First-principles data

Calculations on KYbSe2 (P63/mmc) with PBEsol yield an average volume per atom of 27 Å³ per atom. Measurements on KYbSe2 (R-3m) find a volume of 27.68 Å³/atom (293 K, diffraction).
Calculations on the (101) MgVO3 surface (Cmcm) (MgVO3 termination above MgVO3) with r2SCAN+U yield a sphere-integrated magnetic moment of the topmost vanadium atoms of 0.68 Bohr magnetons.
Calculations on TlTiSbO6 (P312) with r2SCAN yield a computed smallest direct band-gap energy Eg,dir of 2.19 eV.
With r2SCAN, we obtain for ScCu5Al7 (Imm2) an average volume per atom of 14 Å³ per atom.
With PBEsol, we obtain for Li2Be2PAs (P4mm) a lowest ω_opt(Γ) (< 0 if imaginary) of 152.7 cm^-1, an average high-frequency dielectric constant of 8.836 and a n∞ (orientational average) of 2.973.
Calculations on P-6m2 LiPd(10-10) on P4mm PbTiO3(100) with r2SCAN+rVV10 (remark: this method failed a lab check: work of separation) yield a work of separation of 1.87 J m-2.
Calculations on Ba4Te3S (Pmmm) with r2SCAN+rVV10 yield a high-frequency edge of the phonon DOS of 196 cm^-1, a highest long-wavelength LO phonon frequency ωLO of 195 cm^-1, a mean phonon frequency of 91 cm^-1, a Debye temp. (from avg. phonon frequency) of 174 K, a largest frequency gap in the phonon band structure of 0 cm^-1 and a ZPVE of 16.9 meV atom⁻¹.
Calculations on InGa2Sb3 (Cmc2_1) with LDA yield an E_f of -0.1 eV per atom.
Calculations on Rb2AgCu2Cl6 (C2/m) with r2SCAN+U+rVV10 yield an E_f of -1.2 eV per atom.
Calculations on BaCl2(001) on top of tetragonal BaTiO3(100) with r2SCAN+rVV10 yield a work of separation of 0.810 J m-2, a shortest distance across the interface of 2.44 Å and an interface dipole potential of -0.424 eV.
Calculations on V4SnC2P (P-6m2) with r2SCAN yield a net magnetic moment μ of 0.0 Bohr magnetons per atom.
Calculations on SrSnF6 (Fm-3m) with SevenNet-l3i5 (machine-learned potential) yield a lowest ω_opt(Γ) (< 0 if imaginary) of -53.22 cm^-1.
With r2SCAN, we obtain for BaAu2(SO4)4 (C2/m) a Frohlich coupling strength for holes of 11.5 and an average energy of the polar longitudinal-optic modes of 44 meV.
With r2SCAN, we obtain for PZO (PbZrO3) (Amm2) (-1.5% axial strain in the [001] direction) an average volume per atom of 15 Å³ per atom. When unstrained PbZrO3 (Amm2) is measured, the volume is 14.36 Å³/atom (diffraction).
With r2SCAN+rVV10, we obtain for Hf4PTe5 (C2/m) a PDOS(EF) of hafnium 5d orbitals per eV per atom of Hf of 0.45, a PDOS(EF) of phosphorus 3p orbitals per eV per atom of P of 0.022, a PDOS(EF) of tellurium 5s orbitals per eV per atom of Te of 0.004 and a PDOS(EF) of tellurium 5p orbitals per eV per atom of Te of 0.14.
With r2SCAN+rVV10, we obtain for magnesium hexafluoroarsenate (Mg(AsF6)2) (P-1) a computed Eg of 6.1 eV.